crystal & space group & system & functional & result & lab value \\
\hline
tetragonal GaMoO(AsO4)2 & P4cc & - & r2SCAN+U & mean atomic volume 13.9 Å³ per atom & - \\
cubic dilithium sulfide & - & - & PET-OMAD-S (machine-learned potential) & mean atomic volume 15.0 Å³ per atom & volume 15.62 Å³/atom (diffraction) \\
Li2SnN2 & P-3m1 & - & GW (G₀W₀@PBE) & theoretical minimum vertical band gap 2.846 eV & - \\
rhombohedral digallium trisulfide & R-3c & constrained to the In2S3 lattice & LDA & theoretical bandgap energy 0.00 eV & unstrained Ga2S3 (Cc): band gap 3.2 eV \\
Co2NiSi6 & P-3m1 & - & PBEsol & intrinsic (phonon-limited) resistivity along the easy transport direction at 300 K 7.76 μΩ·cm; ratio of the largest to the smallest principal resistivity 1.25; ρ_ph(77 K) from Ziman's resistivity formula 0.70 μΩ·cm; temperature coefficient of the phonon-limited resistivity at 300 K 0.421 % per K; Drude transport lifetime τ_tr at T = 300 K 18.0 fs; unscreened plasma energy ħω_p calculated with the PBEsol functional 5.73 eV & - \\
orthorhombic CsFeOSe & Ima2 & - & a study of an altermagnet's splitting in HSE06 (with r2SCAN's k-mesh correction) & mean altermagnetic spin-splitting energy calculated with the HSE06 hybrid functional 0.054 eV & - \\
tetragonal K2CoMnO4 & I-4 & - & r²SCAN & crystal density 3.63 g/cm3; energy above the lowest-energy combination of other phases 41 meV per atom; atomization energy per atom 4.34 eV/atom; Fermi-level density of states 0.26 per eV per atom & - \\
In2SeS & P-3m1 & sheet, 2 layers & PBE+D3(BJ) & cleaving energy 0.30 J/m^2 & - \\
hexagonal Ba2CrOsO6 & P63mc & transition: Curie & PBE force theorem & Curie–Weiss temperature from the magnetic force theorem -757 K & - \\
MoAu & Pm-3m & - & LDA & mean atomic volume 15.9 Å³ per atom & - \\
monoclinic Li4CuAlS4 & P21 & - & PBE & crystal density 2.48 g/cm3; energy above the lowest-energy combination of other phases 17 meV per atom; atomization energy per atom 3.70 eV/atom & - \\
cubic HfPdSi & F-43m & - & PBEsol & theoretical minimum vertical band gap 1.443 eV & - \\